Calculated properties

compound  space group  system  theory  remark  result  experiment
Mo2 O7 Zn1  P2₁, monoclinic  -  DFT (r2SCAN)  -  elastic constant C11 40.4 GPa; elastic constant C12 4.3 GPa; elastic constant C13 -0.7 GPa; elastic constant C22 20.9 GPa; elastic constant C23 7.3 GPa; elastic constant C33 70.7 GPa  -
Al1 Mn1 P1  Pnma, orthorhombic  -  DFT (r2SCAN)  -  Drude plasma frequency 2.57 eV; RMS Fermi velocity 3.91 ×10⁵ m/s; ρ0 × λ 30.2 ×10⁻¹⁶ Ω m²; minimum unscreened plasma frequency 2.06 eV; ωp,max 2.93 eV; resistivity × MFP along the best axis 24.5 ×10⁻¹⁶ Ω m²  -
I6 In1 Na5  C2/m, monoclinic  -  r2SCAN+rVV10  -  E above hull 22 meV atom⁻¹; cohesive energy Ec 2.71 eV atom⁻¹; density 3.99 g cm⁻³; spin-orbit-corrected formation energy per atom -1.276 eV atom⁻¹  -
BaZnOS  P63mc  -  hybrid DFT (HSE06)  -  lowest optical-branch frequency at the BZ center (negative for an imaginary mode) 47.71 1/cm  -
K3La2SmS6  C2/m  -  r2SCAN+rVV10  -  electron effective mass along [010] 0.62 mₑ; effective mass of electrons at an angle of 6° to the crystallographic a axis 0.63 mₑ; electron mass 6° off the ab-plane normal 0.71 mₑ  -
Hf6 Sb1 Sn1  Pm3̄, cubic  -  DFT (r2SCAN)  -  shear modulus of elasticity 37.2 GPa; elastic modulus 101 GPa; Poisson's ratio ν 0.36; density 12.7 g cm⁻³; bulk modulus (K) 117 GPa; universal elastic anisotropy index 3.6  -
In6 O12 Te1  R3̄, rhombohedral  -  DFT (r2SCAN)  -  average on-site IFC (In) 253 N/m; average on-site IFC (Te) 694 N/m; average on-site IFC (O) 209 N/m  -
As2 Mn1 Sr2  Ibam, orthorhombic  at a temperature of 600 K  r2SCAN+rVV10  -  phonon frequency below which 50% of the heat is carried 47 1/cm; phonon frequency below which 90% of the heat is carried 118 1/cm  -
Nd2 O7 Pd2  Fd3̄m, cubic  -  DFT (r2SCAN)  -  minimum Pd–O interatomic distance 2.03 angstrom; minimum Nd–O interatomic distance 2.25 angstrom  -
B2 Mg3 Rh4  P2/m, monoclinic  -  DFT (r2SCAN)  -  CIE 1976 lightness 79; CIE 1976 a* coordinate -3; colour coordinate b* 5; CIE 1976 a,b chroma 5  -
Al4 Ni1 Pd3  P4/mmm, tetragonal  -  DFT (r2SCAN)  -  3d orbital population per Ni atom (occupied states) 9.0; occupied Ni 3d band centre relative to EF -2.25 eV; 4d orbital population per Pd atom (occupied states) 9.4; occupied Pd 4d band centre relative to EF -4.19 eV; 3p orbital population per Al atom (occupied states) 2.2; occupied Al 3p band centre relative to EF -4.40 eV  -
Nb1 S5 V1  P2₁/m, monoclinic  -  r2SCAN+rVV10  -  modulus of the vanadium nuclear quadrupole coupling e²Qq/h 1.88 MHz; highest NQR transition frequency for V 0.394 MHz  -
CuCl (110) on CuGaS₂ (110)  -  -  r2SCAN+rVV10  -  work of separation W_sep 0.802 J m-2; minimum interfacial distance 2.17 angstrom; interface dipole -0.143 eV  -
I3 Pb1 Tl1  I4/mcm, tetragonal  -  DFT (LDA)  -  calculated direct gap Eg,dir 1.465 eV  I3 Pb1 Tl1 (Cmcm): band gap = 2.25 eV (single crystal)
Ca5S4Se  C2/m  (010) surface, 8.0 Å film  HSE12s  -  calculated direct gap Eg,dir 3.167 eV  -
junction between Ge and Ge₀.₈₄₃₇₅Si₀.₁₅₆₂₅, (001) orientation, at the in-plane lattice constant of Si₀.₂₅Ge₀.₇₅  -  -  HSE06+SOC  -  conduction band discontinuity ΔEc (positive if higher in Ge0.84375Si0.15625) 0.0333 eV; valence band discontinuity ΔEv (positive if higher in Ge) 0.162 eV; calculated band gap of Ge 0.704 eV; calculated band gap of Ge0.84375Si0.15625 0.899 eV  -
Ca2BiIrO8  Cmmm  holes  r2SCAN+SOC  The undoped crystal's own electrons and holes change the coefficient by 10 μV/K or more up to 10¹⁹ per cm³ at 600 K and up to 10²⁰ at 900 K, and the second set's often at heavier doping and lower temperature too. Those values hang on the gap, and on giving electrons and holes the same relaxation time. r2SCAN usually makes a gap too narrow. HSE06 gives these bands a gap of 1.25 eV  maximum power factor per unit relaxation time (PF/τ) at room temperature 16 ×10¹⁰ W/(m K² s); maximum power factor per unit relaxation time (PF/τ) at 600 K 26 ×10¹⁰ W/(m K² s); maximum power factor per unit relaxation time (PF/τ) at 900 K 27 ×10¹⁰ W/(m K² s)  -
Be2 S3 Te2 Zn3  R3m, rhombohedral  -  DFT (PBEsol)  -  average volume per atom 20.5 Å3/atom  -
Mn3 S8 Te1  R3̄m, rhombohedral  -  r2SCAN+rVV10  -  magnitude of ms(Mn) with SOC 3.13 μB; total spin moment (SOC included) 9.00 μB per formula unit  -
C₉H₆S₂  P1̄, triclinic  -  r2SCAN+rVV10  -  minimum C–H interatomic distance 1.08 angstrom; shortest C–C bond length 1.36 angstrom; minimum C–S interatomic distance 1.67 angstrom  -
Ge6 Hf4 Rh7  Im3̄m, cubic  -  DFT (r2SCAN)  -  ΔHf -0.87 eV atom⁻¹  -
H7 Mg3 Mn1  P6₃/mmc, hexagonal  -  hybrid DFT (HSE06)  -  calculated Eg (direct) 3.49 eV; bandgap calculated with spin–orbit coupling (SOC) 3.46 eV  -
Ga3 Pd7  C2/m, monoclinic  -  DFT (r2SCAN)  -  bulk modulus B0 168 GPa  -
La2ZrZn  P4mm  -  DFT (r2SCAN)  -  Drude plasma frequency 3.19 eV; RMS Fermi velocity 3.44 ×10⁵ m/s; ρ0 × λ 18.1 ×10⁻¹⁶ Ω m²; minimum unscreened plasma frequency 1.70 eV; ωp,max 3.71 eV; resistivity × MFP along the best axis 13.6 ×10⁻¹⁶ Ω m²  -
Nb1 V1 W2  P4/mmm, tetragonal  -  HSE12  -  lowest optical-branch frequency at the BZ center (negative for an imaginary mode) 101.2 1/cm  -
Os1 Ta1 Zr1  Imma, orthorhombic  -  DFT (r2SCAN)  -  unscreened free-carrier plasma energy ħω_p 4.07 eV; minimum unscreened plasma energy over polarizations 3.41 eV; lowest plasmon energy 19.52 eV; solar energy absorption of an opaque layer 42 %; VLT (10 nm film) 17 %; hyperbolic spectral bandwidth Δ(ħω) 0.00 eV  -
Cl3 Cs1  Pnma, orthorhombic  -  hybrid DFT (HSE06)  -  net spin moment 0.00 Bohr magnetons per atom  -
Hf2 Ni1  C2/m, monoclinic  -  DFT (r2SCAN)  -  N(EF) with SOC 0.86 per eV per atom; spin-orbit-corrected cohesive energy E_coh 5.85 eV atom⁻¹  -
Ca1 La2 Mn1 O6  R3̄, rhombohedral  -  r2SCAN+U  -  asymptotic Curie temperature -11 K  -
Co4 Pt3 Rh1  C2/m, monoclinic  -  MACE-MPA-0 (machine-learned potential)  -  polycrystalline shear modulus in the Voigt-Reuss-Hill approximation 97.37 GPa; E_Hill 255.8 GPa; Poisson's ratio (Voigt–Reuss–Hill average) 0.313; longitudinal sound velocity vl (polycrystalline) 5.013 km s⁻¹; S-wave velocity of the polycrystalline material 2.613 km s⁻¹; ΘD (elastic) 366.1 K  -
Au1 Fe1 Pd1  I4mm, tetragonal  -  DFT (r2SCAN)  -  resistivity–mean free path product along the worst axis 11.0 ×10⁻¹⁶ Ω m²; degree of spin polarization of the current 54 %  -
Ge1 N2 Nb4 Si1  P6̄m2, hexagonal  -  DFT (PBEsol)  -  density of states N(E) averaged over approximately EF ± 0.2 eV 0.489 states/eV per atom; polycrystalline shear modulus in the Voigt-Reuss-Hill approximation 84.62 GPa; E_Hill 224.9 GPa; elastic constant C11 282.4 GPa; elastic constant C12 179.9 GPa; elastic constant C13 187.4 GPa  -